Debye temperature: calculated and measured

CaMoO4 (I41/a): calculated: PET-OMat-S+D3(BJ) (machine-learned potential) 407 K; LDA 420.1 K | expt.: 432.8 K (298 K, from elastic constants, Hill average from single-crystal elastic constants, ultrasonic pulse)
coesite (SiO2): calculated: r²SCAN 680 K | expt.: 676 K (coesite, 298 K, from elastic constants, sound velocities); 675 K (coesite, 298 K, from elastic constants); 666 K (single crystal, from elastic constants, mean sound speed from measured single-crystal elastic constants)
rock-salt NaBr (Fm-3m): calculated: r²SCAN 228 K; HSE06 215 K; r2SCAN+rVV10 232 K; LDA 229.9 K; PBEsol 215.4 K; r2SCAN0 227 K; PBE0 216 K; r2SCAN+D3 233 K | expt.: 225 K (measured at about half the Debye temperature); 224 K (NaCl structure, 298 K, from elastic constants); 213.4 K (rock salt, 298 K, from elastic constants, Hill average of room-temperature elastic constants)
filled skutterudite SrPt4Ge12: calculated: r²SCAN 169 K | expt.: 220 K (filled skutterudite, calorimetric, specific heat); 198 K (polycrystal, calorimetric, T^3 term of low-temperature heat capacity)
CsFe2As2 (I4/mmm): calculated: PET-OMat-S (machine-learned potential) 221.5 K; r²SCAN 244 K; PBEsol 262.8 K | expt.: 275 K (ThCr2Si2-type tetragonal, single crystal, calorimetric, specific heat)
CsCl-type CsI (Pm-3m): calculated: PET-MAD-S 1.6 (machine-learned potential) 121.5 K; PBE0 106 K; r2SCANh 116 K; r2SCAN+D3 124 K; PBEsol 119.5 K; LDA 133.7 K; r²SCAN 117.7 K; BEEF-vdW 101 K | expt.: 126 K (CsCl structure, 298 K, from elastic constants, from room-temperature elastic constants); 127 K
ZrCo2 (Fd-3m): calculated: PBEsol 474.9 K; SevenNet-0 (machine-learned potential) 324.5 K; r²SCAN 465.2 K; EAM (force field) 384.7 K | expt.: 420 K (from elastic constants)
cubic SrTiO3 (Pm-3m): calculated: PBE 669.1 K; PBE+U 679.1 K; r²SCAN 706.6 K; PBEsol 691.7 K; rigid-ion Morse (force field) 630.2 K; LDA 711.1 K; HSE06 712.3 K; optB88-vdW 682.5 K | expt.: 490 K; 689.6 K (perovskite, 298 K, from elastic constants, from room-temperature elastic constants)
NbRuB (Pmma): calculated: r²SCAN 572 K | expt.: 468 K (from the low-temperature heat capacity)
B6P (R-3m): calculated: AM05 1356 K; PBE 1357 K; PBEsol 1353 K; rVV10 1367 K; r2SCAN0 1429 K; HSE06 1404 K; LDA 1370 K; r2SCAN+rVV10 1399 K | expt.: 1160 K (boron carbide type, from elastic constants, sound velocities)
LaPdSi3 (I4mm): calculated: r²SCAN 393 K | expt.: 397 K (tetragonal BaNiSn3-type, powder, calorimetric, specific heat)
A15 V3Ge (Pm-3n): calculated: PET-OMAD-S (machine-learned potential) 443.8 K | expt.: 471 K (single crystal, 295 K, from elastic constants, ultrasonic pulse); 487 K (single crystal, from elastic constants, ultrasonic pulse)